The element U has a first ionization potential of 6.19 eV. The first ionization potential of Np is 6.27 eV.